Computed values

Crystal & Space group & Case & Theory & Remark & Result & experiment \\
\hline
HfZr2Ni4Sb4 & I-42m & at 600 K & r²SCAN & - & phonon frequency at which cumulative κ_lat reaches 50% of the total 56 1/cm; phonon frequency at which cumulative κ_lat reaches 90% of the total 145 1/cm & - \\
triclinic Ga27As26N & P1 & H interstitial (H(i)), in the growth that favours it most & r2SCAN with HSE06 band edges & - & defect formation enthalpy with the Fermi energy at midgap 0.89 eV & - \\
monoclinic BaCa2Pb3S6 & C2/m & - & RS-DDH & - & computed E_gap 2.46 eV & - \\
monoclinic CdHg2In3Sb3Se3 & Cm & - & MACE-MPA-0 (machine-learned potential) & - & mean atomic volume 33.6 Å³/atom & - \\
orthorhombic Ba2MgO3 & Immm & - & SevenNet-0 (machine-learned potential) & - & lowest optical-branch frequency at the BZ center (negative for an imaginary mode) -243.1 1/cm & - \\
tetragonal LaBiCu2O2S2 & P4mm & S vacancy defect (Vac(S)), site 1a at 0 0 0.51, in the growth that favours it most & r2SCAN with HSE06 band edges & further charges may be stable & defect formation enthalpy with the Fermi energy at midgap 1.73 eV & - \\
orthorhombic Ru6GaAl5 & Immm & - & r²SCAN & - & daylight transmission at 10 nm thickness 65 %; width of the hyperbolic frequency range 0.00 eV; average imaginary part of the interband relative permittivity (800–2500 nm) 6.4 & - \\
orthorhombic K2CuP2O7 & Pnma & - & r²SCAN & - & C44 19.2 GPa; C55 10.5 GPa; C66 15.7 GPa & - \\
zincblende cadmium(II) selenide & F-43m & - & HSE06+D3 & - & ΔEf -0.69 eV per atom & CdSe (hexagonal, P63mc): formation enthalpy -144.8 kJ/mol (298 K) \\
orthorhombic Ru2C & Pnnm & - & HISS & - & mean atomic volume 10.9 Å³/atom & - \\
monoclinic In2GaAlP4 & Pm & -1% uniaxial strain along [010] & GFN1-xTB (tight binding) & - & lowest optical-branch frequency at the BZ center (negative for an imaginary mode) 44.03 1/cm & - \\
monoclinic RbMgVCl6 & C2 & - & r2SCAN+U+rVV10 & - & computed E_gap 1.56 eV & - \\
monoclinic AgGe2BO6 & C2/c & conduction electrons & HSE06 with spin–orbit coupling & - & thermopower S with 1e+18 carriers/cm³ at 900 K -521 μV K⁻¹; thermopower S with 1e+19 carriers/cm³ at 900 K -325 μV K⁻¹; thermopower S with 1e+20 carriers/cm³ at 900 K -146 μV K⁻¹ & - \\
monoclinic Sr2ZnBiP & P2_1/m & antisite Bi on the P sublattice (Bi(P)), in the growth that favours it most & r2SCAN+rVV10 with HSE06 band edges & - & E_form at the VBM (q = +1) 1.44 eV; E_form at the VBM (q = 0) 0.99 eV & - \\
AuAlSe2 & I-42d & on the lattice of AgAlSe2 & r²SCAN & without LO-TO splitting & ω_max(Γ) 344 1/cm & - \\
full-Heusler Ru2TiSi & - & - & r²SCAN & - & vib. free energy (50 K) 46 meV atom⁻¹; vib. free energy (100 K) 45 meV atom⁻¹; vib. free energy (200 K) 34 meV atom⁻¹; vib. free energy (298 K) 15 meV atom⁻¹; vib. free energy (600 K) -87 meV atom⁻¹; vib. free energy (1000 K) -279 meV atom⁻¹ & - \\
monoclinic BaAu11Zn & C2/m & - & r²SCAN & - & ε2^inter(3 eV) 7.8; ε2^inter(5 eV) 5.3 & - \\
Ag2SbSe3 & Pnma & (010) surface & the study of adsorption in HSE06 (starting from r2SCAN+rVV10's structures) & - & H adsorption energy (HSE06) -0.34 eV & - \\
monoclinic TeSe2 & C2 & +1.6% uniaxial strain along [010] & rVV10 & doubtful: it relaxed to a cell whose proportions differ from the given one's by over 8% & lowest optical-branch frequency at the BZ center (negative for an imaginary mode) 101.2 1/cm & - \\
monoclinic Zr2Rh4Zn3 & C2/m & - & r²SCAN & - & bare plasma frequency ωpl 3.81 eV; rms band velocity at the Fermi level 4.51 ×10⁵ m/s; resistivity–mean free path product (ρλ) 16.5 ×10⁻¹⁶ Ω m²; ωp,min 3.60 eV; highest plasma frequency ωp in any direction 4.16 eV; resistivity–mean free path product along the best axis 14.5 ×10⁻¹⁶ Ω m² & - \\
rutile GeO2 & P42/mnm & +4.5% shear strain between [001] and [110] & PET-OMat-S+D3(BJ) (machine-learned potential) & without LO-TO splitting & ω_max(Γ) 803 1/cm & unstrained GeO2 (rutile-type, P42/mnm): highest zone-centre phonon 873 cm⁻¹ (300 K, micro-Raman spectroscopy) \\
orthorhombic CeNiScSe3 & Cmcm & - & r²SCAN & - & ⟨q_Bader⟩(Ce) 1.72 e; ⟨q_Bader⟩(Ni) 0.10 e; ⟨q_Bader⟩(Sc) 1.73 e; ⟨q_Bader⟩(Se) -1.18 e & - \\
tetragonal WNi3Zn2 & P4/mmm & - & r²SCAN & - & C11 348 GPa; C12 114 GPa; C13 161 GPa; C33 238 GPa; C44 137 GPa; C66 64.5 GPa & - \\
orthorhombic CaLaPdZn & Amm2 & (011) surface, terminated by La over Ca and, on the other side, terminated by Zn over Pd & r²SCAN & - & average surface formation energy 0.92 J/m2; mean direction-averaged surface stress (tensile positive) 0.3 N/m & - \\